compound	space group	system	method	result	lab value
YAl₂InN₄	Pmmm, orthorhombic	-	PET-OMAD-S (machine-learned potential)	highest Γ-point phonon frequency of the simulation cell 695.7 1/cm	-
Au	Fm3̄m, cubic	-	DFT (LDA)	highest Γ-point phonon frequency of the simulation cell 155.4 1/cm; Poisson's ratio from the Hill-averaged bulk and shear moduli 0.437; polycrystalline longitudinal sound velocity 3.407 km/s; polycrystalline transverse sound velocity 1.141 km/s; Θ_D (elastic) 151.2 K	Poisson's ratio 0.42, longitudinal speed of sound 3240 m/s (293 K, hard-drawn), transverse speed of sound 1.2 km/s (polycrystal, 295 K), Debye temperature 162 K (0 K, from elastic constants)
La4SbP3	Pm-3m	-	DFT-PBE	highest Γ-point phonon frequency of the simulation cell 194.5 1/cm; LaP–LaSb mixing energy (Fm3̄m endmembers as reference) 72.52 meV/atom	-
KH	Fm3̄m, cubic	-	DFT-PBE	highest Γ-point phonon frequency of the simulation cell 642.8 1/cm	-
cubic BAs	-	-	DFT-PBEsol	highest Γ-point phonon frequency of the simulation cell 731.2 1/cm	-
HfSnMoS₆	-	two-dimensional crystal	DFT-PBEsol	highest Γ-point phonon frequency of the simulation cell 336.5 1/cm	-
rock-salt RbH	-	-	DFT (LDA)	highest Γ-point phonon frequency of the simulation cell 610.5 1/cm; Poisson's ratio from the Hill-averaged bulk and shear moduli 0.222; polycrystalline longitudinal sound velocity 3.089 km/s; polycrystalline transverse sound velocity 1.846 km/s; Θ_D (elastic) 210.4 K	-
Cu3Au-type VIr₃	-	-	DFT-PBEsol	highest Γ-point phonon frequency of the simulation cell 241.4 1/cm; Poisson's ratio from the Hill-averaged bulk and shear moduli 0.227; polycrystalline longitudinal sound velocity 5.950 km/s; polycrystalline transverse sound velocity 3.535 km/s; Θ_D (elastic) 487.3 K	-